Formula & Space group & System & Method & Result & observed \\
\hline
h-BN & P63/mmc & Al on B's site next to Be on B's site & hybrid DFT (HSE06) & charge-state transition level (+/0) referenced to the VBM 0.08 eV; donor ionization energy (+/0) 5.47 eV; acceptor ionization energy (0/-) 1.23 eV; charge-state transition level (0/-) under the CBM 4.32 eV & - \\
cubic BP (100)/trigonal Te (10$\bar{1}$0) interface & - & - & r²SCAN+rVV10 & W$_{sep}$ 1.84 J m-2; minimum distance across the interface d$_{min}$ 2.26 Å; interface dipole (ID) 0.356 eV & - \\
YMnGa & Pnma & - & DFT (r2SCAN) & mean atoms-in-molecules (AIM) charge on Y 1.58 e; mean atoms-in-molecules (AIM) charge on Mn -0.04 e; mean atoms-in-molecules (AIM) charge on Ga -1.53 e & - \\
ordered YIn$_{2.5}$Ga$_{0.5}$ & Pbam & - & DFT (r2SCAN) & n(Ga 4s) per atom summed over filled states 1.2; centroid of the occupied Ga 4s PDOS (E$_F$ = 0) -5.78 eV; n(Ga 4p) per atom summed over filled states 2.0; centroid of the occupied Ga 4p PDOS (E$_F$ = 0) -2.80 eV & - \\
MgPd$_2$Al$_9$ & I4$_1$/amd & - & DFT (r2SCAN) & elastic shear modulus 34.3 GPa; E 92.0 GPa; Poisson ratio 0.34; theoretical density 3.96 g/cm³; bulk modulus 96.2 GPa; elastic anisotropy index Aᵁ 0.08 & - \\
TiFe$_3$ & Cmcm & - & DFT (r2SCAN) & electric field gradient (EFG) V$_{zz}$ at titanium nuclei -0.40 ×10²¹ V/m²; η of the EFG at Ti 0.20; absolute value of eQV_zz/h at the titanium nucleus 2.38 MHz; highest Ti NQR frequency 0.508 MHz & - \\
Na$_3$Ag$_2$AuF$_6$ & C2/m & -0.8% (001) biaxial strain & rev-vdW-DF2 & V/N 15.4 Å^3/atom & - \\
ZrPd3In2 & P4/mmm & - & DFT (r2SCAN) & mean atoms-in-molecules (AIM) charge on Zr 1.73 e; mean atoms-in-molecules (AIM) charge on Pd -0.88 e; mean atoms-in-molecules (AIM) charge on In 0.46 e & - \\
Ca$_3$PtO$_4$ & I4/mmm & - & DD-r²SCANH & calculated band-gap energy 3.92 eV & - \\
TiCo$_2$Zn & Fm$\bar{3}$m & - & DFT (r2SCAN) & absorption cross section per unit volume of a small sphere in water from 400 to 700 nm 9.4 μm²/μm³; absorption cross section per unit volume of a small sphere in water from 700 to 1350 nm 4.8 μm²/μm³ & - \\
La$_2$AgAu$_4$Ge$_3$ & P$\bar{4}$m2 & - & DFT (r2SCAN) & Im ε$_{inter}$ at ħω = 0.5 eV 59; Im ε$_{inter}$ at ħω = 0.75 eV 38; Im ε$_{inter}$ at ħω = 1 eV 29; Im ε$_{inter}$ at ħω = 1.25 eV 20; Im ε$_{inter}$ at ħω = 1.5 eV 18; Im ε$_{inter}$ at ħω = 2 eV 22 & - \\
BaAg$_2$SiSe$_4$ & I222 & - & HSE06 + SOC & intrinsic charge-carrier density (n$_i$, 600 K) 7.9e+13 per cm³; intrinsic charge-carrier density (n$_i$, 900 K) 8.6e+15 per cm³ & - \\
MoAuSe4 & P2/m & - & DFT (r2SCAN) & V/N 23.4 Å^3/atom & - \\
tetragonal silver mercuric iodide & - & electrons & r²SCAN + SOC & maximum PF/τ at 300 K 3.5 ×10¹⁰ W/(m K² s); maximum PF/τ at 600 K 9.3 ×10¹⁰ W/(m K² s); maximum PF/τ at 900 K 14 ×10¹⁰ W/(m K² s) & - \\
Al8As3Sb5 & R3m & - & MACE-MPA-0 (machine-learned potential) & V/N 27.3 Å^3/atom & - \\
ZrMnPd6 & P4/mmm & (001) surface & DFT (r2SCAN) & surface energy 1.58 J m-2 & - \\
Zr$_4$ZnO$_2$ & Cmcm & - & DFT (r2SCAN) & K$_0$ 162 GPa & - \\
Al$_2$CS & I$\bar{4}$2d & - & DFT-PBEsol & K$_0$ 117 GPa & - \\
ScTiB$_4$ & P6/mmm & temperature: 1600 & PET-MAD, by classical dynamics & mean linear thermal expansion coefficient from 300 to 1600 K by molecular dynamics with a universal interatomic potential 10.3 ppm/K & - \\
CaIn$_2$P$_2$ & P6$_3$/mmc & V$_{P}$ & r²SCAN with HSE06 band edges & zero-phonon line energy E$_{ZPL}$ for capture of an electron by the defect with charge 0 0.69 eV; Franck–Condon shift for electron capture at charge 0 0.29 eV; average vibrational quantum for electron capture by a centre of charge 0 21 meV; lower-bound Huang-Rhys factor for capture of an electron by the defect with charge 0 13.7; classical activation energy for non-radiative electron capture by a centre of charge 0 0.13 eV; PL peak position for radiative electron capture by the 0 charge state 0.40 eV & - \\
CuAsTe$_3$ & Cmc2$_1$ & temperature: 300 K & r²SCAN+rVV10 & median velocity of phonons carrying heat along the best-conducting direction 1.4 km/s; median heat-carrier lifetime in the most thermally conductive direction 4.9 ps & - \\
CdI2-type nickel(IV) oxide & - & - & DFT (LDA) & calculated band-gap energy 0.71 eV & - \\
Zn$_2$BeO$_3$ & Imm2 & - & DFT (r2SCAN) & average frequency weighted by the Zn partial VDOS 193 cm-1; average frequency weighted by the Be partial VDOS 603 cm-1; average frequency weighted by the O partial VDOS 485 cm-1 & - \\
H$_6$SeSBr$_2$ & R3m & - & HSE06+D3 & electron band mass 0.35 m_0 & - \\
Ca$_3$Pd$_9$GeB$_2$ & P$\bar{3}$m1 & - & DFT (r2SCAN) & mean atoms-in-molecules (AIM) charge on Ca 1.42 e; mean atoms-in-molecules (AIM) charge on Pd -0.49 e; mean atoms-in-molecules (AIM) charge on Ge -0.01 e; mean atoms-in-molecules (AIM) charge on B 0.10 e & - \\
6H-SiC & P63mc & - & DFT (r2SCAN) & Pugh ratio (K/G) 1.12; v$_l$ 12.4 km/s; transverse elastic wave velocity v$_t$ 7.93 km/s; average sound speed v$_{avg}$ 8.72 km/s; Debye characteristic temperature 1192 K; theoretical minimum κ$_L$ 3.3 W m-1 K-1 & longitudinal speed of sound = 13300 m/s (6H, 300 K, ultrasonic resonance), Debye temperature = 1200 K (6H, 300 K); SiC (phase not stated): transverse speed of sound = 7.8 km/s (ceramic, armour-grade tile, density 3.154 g/cm3, ultrasonic) \\
IrInSn3 & Pmma & - & DFT (r2SCAN) & unscreened Drude plasma energy 4.78 eV; smallest principal value of unscreened ħω_p 4.25 eV; lowest plasmon energy 14.11 eV; percentage of solar radiation absorbed by an opaque slab 41 %; luminous transmittance of a 10 nm thick film 22 %; hyperbolic bandwidth 0.00 eV & - \\
TaWIr$_2$ & Pmmm & - & DFT (r2SCAN) & ρλ along the worst axis 7.93 ×10⁻¹⁶ Ω m² & - \\
TaRuCo$_2$ & I4/mmm & - & v2-sregTM & calculated band-gap energy 0.00 eV & - \\
RhInBi & F$\bar{4}$3m & - & DFT (r2SCAN) & Bader volume averaged over Rh sites 21.3 Å^3; Bader volume averaged over In sites 20.6 Å^3; Bader volume averaged over Bi sites 26.4 Å^3 & - \\
Ca3Sc2Si3O12 & Ia-3d & - & DFT (r2SCAN) & V/N 11.5 Å^3/atom & volume = 11.40 Å³/atom (diffraction) \\
Na$_2$PuCl$_5$ & Cmcm & - & hybrid DFT (HSE06) & calculated band-gap energy 3.60 eV & - \\